Simulation summary

Lu3CuO6 (P-1) | r²SCAN+U | calculated minimum direct band gap 0.98 eV
thorium tellurite (Th(TeO$_3$)$_2$) (P2$_1$/c, #14) | HSE06 hybrid DFT | calculated minimum direct band gap 5.06 eV | calculated E$_g$^SOC 4.97 eV | calculated minimum direct band gap with spin-orbit coupling 5.00 eV
iron antimonate (FeSbO$_4$) (I4$_1$md, #109) | HSE06 hybrid DFT | calculated minimum direct band gap 3.13 eV | calculated E$_g$^SOC 2.86 eV | theoretical density 6.08 g cm⁻³ | formation energy ΔE$_{cp}$ relative to the most competing phases -72 meV atom⁻¹ [lab value: FeSbO4 (rutile, P42/mnm): density 6 g/cm³ (powder)]
tetragonal RbK₂MnS₄ (I4̄2m, No. 121) | HSE06 hybrid DFT | calculated minimum direct band gap 2.02 eV
rhombohedral bismuth triiodide, lattice parameters and atomic positions from r2SCAN+rVV10 | r²SCAN0 | calculated minimum direct band gap 3.94 eV [lab value: smallest direct gap 1.96 eV (single crystal, spectroscopic ellipsometry)]
KPb2SbCl8 (P2/m) | r²SCAN+rVV10 | calculated minimum direct band gap 3.05 eV | calculated E$_g$^SOC 2.17 eV
Ag5(PO4)Te (P4/nmm) | GW (G₀W₀@r²SCAN) | calculated minimum direct band gap 1.88 eV | Z$_{VBM}$ 0.77 | Z factor at the conduction band edge 0.79 | calculated E$_g$^SOC 1.56 eV | calculated minimum direct band gap with spin-orbit coupling 1.77 eV
MoP2S2 (P3m1) | HSE06 hybrid DFT | calculated minimum direct band gap 1.99 eV
Mn2FeO3 (Ibam) | HSE06 hybrid DFT | calculated minimum direct band gap 2.30 eV
CsVMoO$_6$ (P3, #143) | HSE06 hybrid DFT | calculated minimum direct band gap 4.33 eV | calculated E$_g$^SOC 4.25 eV
KLiPdF6 (P312) | r2SCAN meta-GGA | calculated minimum direct band gap 2.86 eV
K$_3$InPa$_2$Te$_6$ (C2/m, #12) | HSE06 hybrid DFT | calculated minimum direct band gap 1.10 eV
C$_8$H$_{12}$HgN$_2$S$_2$ (C2/c, #15) | r²SCAN+rVV10 | calculated minimum direct band gap 2.51 eV | calculated E$_g$^SOC 2.49 eV
Pb$_2$YAgTe$_4$ (Cmmm, #65) | HSE06 hybrid DFT | calculated minimum direct band gap 1.36 eV
MgV6O5F19 (P1) | HSE06 hybrid DFT | calculated minimum direct band gap 2.23 eV
ordered Sr$_{0.25}$Ca$_{0.75}$Mn$_2$O$_4$ (Pm, #6) | HSE06 hybrid DFT | calculated minimum direct band gap 3.19 eV | theoretical density 4.86 g cm⁻³ | formation energy ΔE$_{cp}$ relative to the most competing phases 48 meV atom⁻¹